NaMgBr3 (space group P-6c2)
functional: HSE
calculated minimum direct band gap: 5.43 eV
calculated fundamental gap including spin–orbit effects: 5.24 eV
calculated direct band gap with SOC: 5.24 eV

CrYF6 (space group Fm-3m)
functional: r2SCAN+U
calculated minimum direct band gap: 4.03 eV

BaLiN (space group Pnma)
functional: HSE
calculated minimum direct band gap: 1.31 eV
calculated fundamental gap including spin–orbit effects: 1.31 eV

Rb2FrSiF7 (space group P4/mbm)
functional: HSE
calculated minimum direct band gap: 7.23 eV
calculated fundamental gap including spin–orbit effects: 7.06 eV
calculated direct band gap with SOC: 7.06 eV

CsRb2IrH6 (space group Fm-3m)
functional: HSE
calculated minimum direct band gap: 4.61 eV
calculated fundamental gap including spin–orbit effects: 4.18 eV
calculated direct band gap with SOC: 4.21 eV

CHKN4O (space group P21/c)
functional: HSE
calculated minimum direct band gap: 5.03 eV
calculated fundamental gap including spin–orbit effects: 5.03 eV

HgSiSb2 (space group I-42d)
functional: HSE
calculated minimum direct band gap: 0.10 eV

CeGdO2Te (space group I4mm)
functional: HSE
calculated minimum direct band gap: 2.45 eV

ordered Cd0.2Zn0.8Te0.8S0.2 (space group Imm2)
functional: HSE
calculated minimum direct band gap: 2.02 eV

Fe4CaBaO7 (space group Cc)
functional: HSE
calculated minimum direct band gap: 2.36 eV

Ni2AgK3F9 (space group C2/m)
functional: HSE
calculated minimum direct band gap: 2.02 eV

UCa2Tl2S6 (space group C2/m)
functional: HSE
calculated minimum direct band gap: 2.27 eV
calculated fundamental gap including spin–orbit effects: 2.01 eV
calculated direct band gap with SOC: 2.03 eV

WGa16La7O36 (space group Cm)
functional: HSE
calculated minimum direct band gap: 1.85 eV

K2Np2HfSe6 (space group C2/m)
functional: HSE
calculated minimum direct band gap: 1.65 eV

MnBi6Se10 (space group R-3m)
functional: HSE
calculated minimum direct band gap: 0.88 eV

Pt7I8Br6 (space group Pnnm)
functional: HSE
calculated minimum direct band gap: 2.16 eV
calculated fundamental gap including spin–orbit effects: 2.04 eV

Ba3SnS5 (space group I4/mcm)
functional: HSE
calculated minimum direct band gap: 2.68 eV
calculated fundamental gap including spin–orbit effects: 2.69 eV
calculated direct band gap with SOC: 2.69 eV

USeI (space group Pmmn)
functional: r2SCAN+rVV10
calculated minimum direct band gap: 0.63 eV

Pb6LaO7Br (space group Cmcm)
functional: HSE
calculated minimum direct band gap: 2.96 eV
calculated fundamental gap including spin–orbit effects: 2.57 eV
calculated direct band gap with SOC: 2.83 eV

InPS4 (space group I-4)
functional: GW (G0W0 from r2SCAN)
calculated minimum direct band gap: 4.12 eV
QP weight at the VBM: 0.76
Z_CBM: 0.79
calculated fundamental gap including spin–orbit effects: 3.95 eV
calculated direct band gap with SOC: 4.13 eV
measured: band gap 3.44 eV

C2H8N4O4Se (space group P-1)
functional: HSE
calculated minimum direct band gap: 5.96 eV
calculated fundamental gap including spin–orbit effects: 5.78 eV

MgTlF5 (space group C2/c)
functional: HSE
calculated minimum direct band gap: 5.26 eV
calculated fundamental gap including spin–orbit effects: 5.23 eV
calculated direct band gap with SOC: 5.25 eV

HoDyCBr2 (space group P3m1)
functional: HSE
remark: 4f levels left out
calculated minimum direct band gap: 1.56 eV

CsMg4SbAs2 (space group P4/mmm)
functional: r2SCAN+rVV10
calculated minimum direct band gap: 1.30 eV
calculated fundamental gap including spin–orbit effects: 1.22 eV

PdFeTi2Sb2 (space group I-42d)
functional: r²SCAN
calculated minimum direct band gap: 0.65 eV
calculated fundamental gap including spin–orbit effects: 0.48 eV

TeSe (space group P1)
functional: HSE
calculated minimum direct band gap: 1.09 eV
calculated fundamental gap including spin–orbit effects: 0.86 eV
calculated direct band gap with SOC: 0.91 eV
measured: Se0.5Te0.5 (alloy, P3121): optical gap 0.75 eV (approximate, nominal composition, optical absorption)

MgGaBr3 (space group Pnma)
functional: HSE
calculated minimum direct band gap: 3.91 eV
calculated fundamental gap including spin–orbit effects: 3.28 eV

Cs3DyY2Se6 (space group C2/m)
functional: HSE
remark: 4f levels left out
calculated minimum direct band gap: 3.07 eV

Ag3P2O8 (space group P1)
functional: HSE
calculated minimum direct band gap: 1.58 eV

HfBe2Ba2O6 (space group R-3m)
functional: r²SCAN
calculated minimum direct band gap: 5.29 eV
calculated fundamental gap including spin–orbit effects: 5.27 eV

NpY2CeO8 (space group Pmmm)
functional: r2SCAN+U
calculated minimum direct band gap: 1.08 eV
calculated fundamental gap including spin–orbit effects: 0.76 eV

KFeCO7P (space group P21)
functional: HSE
calculated minimum direct band gap: 1.38 eV